Al4 Mg4 Y5 in I4/m, tetragonal by r²SCAN → mean atoms-in-molecules (AIM) basin volume for Y 20.6 Å3, mean atoms-in-molecules (AIM) basin volume for Mg 10.0 Å3, mean atoms-in-molecules (AIM) basin volume for Al 45.2 Å3
Cu1 Ga1 Mn1 in P63/mmc, hexagonal by SevenNet-l3i5 (machine-learned potential) → elastic modulus C44 33.49 GPa, VRH Poisson's ratio 0.291, longitudinal wave velocity of the polycrystalline aggregate 4.155 km/s, transverse sound velocity vt of the polycrystalline aggregate 2.256 km/s, elastic Debye temperature θD 312.8 K
Na1 O2 Y1 in C2/m, monoclinic by MACE-MPA-0 (machine-learned potential) → E_form -2.92 eV/atom
Cd2 O8 Zr3 in C2/m, monoclinic by GGA-PBEsol → bulk modulus 121 GPa
Ca1 Mg1 S2 in R-3m, rhombohedral, electrons in the conduction band by r²SCAN+SOC → 600 K Seebeck coefficient when doped to 1e+18 carriers per cubic centimeter -600 μV K⁻¹, 600 K Seebeck coefficient when doped to 1e+19 carriers per cubic centimeter -402 μV K⁻¹, 600 K Seebeck coefficient when doped to 1e+20 carriers per cubic centimeter -212 μV K⁻¹, 600 K Seebeck coefficient when doped to 1e+21 carriers per cubic centimeter -69 μV K⁻¹
ZrIr3 on Ga2AsSb(001) by r²SCAN with HSE06 band edges (remark: this method failed its lab check) → Schottky barrier Φn 0.20 eV, Schottky barrier Φp 0.21 eV
AgPdIrO6 in P-31c by r²SCAN → magnon bandwidth 53 meV
Cu5 Y3 in Cmcm, orthorhombic by r²SCAN → total magnetic moment per atom 0.00 μB/atom
ZnAl2O4 spinel in Fd-3m by r²SCAN → mean atomic volume 9.4 Å³ per atom; vs measured: volume = 9.44 Å³/atom (diffraction)
Co3 Fe2 in I4/mmm, tetragonal by r²SCAN → mean atomic volume 11.3 Å³ per atom
Ga1 Ir5 Ti4 in P4/mmm, tetragonal by r²SCAN → unscreened Drude ħω_p 5.18 eV, minimum unscreened plasma energy over polarizations 5.12 eV, first (lowest) plasmon energy 13.44 eV, solar-weighted absorptance of an optically thick sample 44 %, light transmittance τv of a 10 nm layer 15 %, spectral width of the hyperbolic regime 0.00 eV
In3 Zn1 in R-3m, rhombohedral by r²SCAN → CIELAB lightness L* 93, CIELAB a* -2, b* value -1, C*ab 2
Mg1 Y3 Zn1 in Cmcm, orthorhombic by r²SCAN → Y–Zn nearest-neighbor distance 3.14 angstrom, Y–Mg nearest-neighbor distance 3.17 angstrom
Cd2Mg3STe4 in R3m by PET-MAD-S 1.6+D3(BJ) (machine-learned potential) → bulk modulus 40 GPa
Cd5 Hg2 Te7 in Cm, monoclinic, As_Te (site 3 of 7), sublattice concentration 1/21 by GGA-PBEsol → calculated HOMO-LUMO gap 0.000 eV
Bi1 La4 Se2 Te1 in P2/m, monoclinic by r²SCAN+rVV10 → Se 4p PDOS at EF (states/eV/Se atom) 0.045
As2 Cu1 Ga3 Te2 in C2, monoclinic, temperature: 300 by Boltzmann equation in r²SCAN → isotropic average of the lattice thermal conductivity tensor at room temperature (Boltzmann transport, r2SCAN meta-GGA) 11.74 W/m-K, worst-direction phonon thermal conductivity kph at room temperature (Boltzmann transport, r2SCAN) 11.16 W/m-K, κph anisotropy ratio (max/min, 300 K, r2SCAN-BTE) 1.11, mean phonon Γ/ω at room temperature (r2SCAN BTE) 0.93 %, ratio of coherence conductivity κc to total lattice thermal conductivity κL at room temperature (BTE with the r2SCAN functional) 0.67 %
Al1 Au1 S2 in C2/c, monoclinic, (001)-oriented surface, film thickness 8.8 Å by r²SCAN → surface energy 0.37 J m⁻²
cubic ZnO2, (110) biaxial strain, ε = +0.5% by GGA-PBEsol → lowest zone-center optical phonon frequency (negative if imaginary) 126.0 cm-1, mean high-frequency relative permittivity 4.243, static refractive index n(0) averaged over directions 2.060
La2PdSn8 in P4/mmm by r²SCAN → DOS at EF with SOC 0.57 per eV per atom
film of trigonal silicon ditelluride (0001) on cubic copper(111), fit 2 by r²SCAN+rVV10 → work of interfacial separation 1.67 J m⁻², shortest nearest-neighbor distance across the interface 2.45 angstrom, contact potential across the interface 0.285 eV
Bi4 Mg1 O9 in P2/c, monoclinic by HSE → calculated VBM–CBM gap 2.38 eV
Mn1 Pd1 Sc2 in P4/mmm, tetragonal by r²SCAN → interband contribution to ε2 at 3 eV 7.2, interband contribution to ε2 at 5 eV 8.7
Ca3 Co1 Ir1 O6 in C2/c, monoclinic by r²SCAN+U → calculated direct-gap volume deformation potential aV 0.43 eV, logarithmic derivative of the magnetic moment with respect to volume 0.01, bulk modulus under hydrostatic loading 127 GPa